DFT results

## SrLa2NiTe5 (Pnma)
r2SCAN results
volume: 32.5 Å³ per atom

## Y₂C electride, +0.8% biaxial strain in the (0001) plane
optB88-vdW results
volume: 23.0 Å³ per atom
expt.: unstrained Y2C (R-3m): volume = 22.71 Å³/atom (diffraction)

## Rb₂AgNiF₆ (Fm3̄m)
r2SCAN results
volume: 14.9 Å³ per atom

## PbGe₅ (P3m1)
PBEsol results
volume: 25.7 Å³ per atom

## Sc₂In₂Al₃N₇ (Cm), -1.6% uniaxial strain along [010]
r2SCAN results
volume: 10.5 Å³ per atom

## Li₃In₂ (R3̄m)
PBEsol results
volume: 18.4 Å³ per atom
expt.: volume = 19.18 Å³/atom (diffraction)

## Hg₂OTe (I4̄2d)
HSE06 results
volume: 24.8 Å³ per atom

## Pt8Ga2As (P4/mmm)
r2SCAN results
volume: 15.4 Å³ per atom

## Rb₂CeNpS₆ (Fm3̄m)
r2SCAN+rVV10 results
volume: 28.1 Å³ per atom

## PrNiGe₃ (Cmmm)
r2SCAN results
volume: 18.9 Å³ per atom

## SrCaAu₂Ga₂ (P3̄m1)
r2SCAN results
volume: 23.2 Å³ per atom

## Cd₄Mg₂Se₅Te (P3m1), at 0.5 GPa
r2SCAN+rVV10 results
volume: 28.4 Å³ per atom

## Cu₂AlGaSe₂Te₂ (C2)
HSEsol+SOC results
volume: 24.0 Å³ per atom

## NbPt₃S₈ (C2/m)
r2SCAN+rVV10 results
volume: 19.5 Å³ per atom

## Mg3Ir3Ga2B (P-62m)
r2SCAN results
volume: 14.0 Å³ per atom

## alpha-quartz GeO₂ (P3₁21), -0.8% uniaxial strain along [1-100]
r2SCAN results
volume: 13.5 Å³ per atom
expt.: unstrained GeO2 (P3221): volume = 13.53 Å³/atom (diffraction)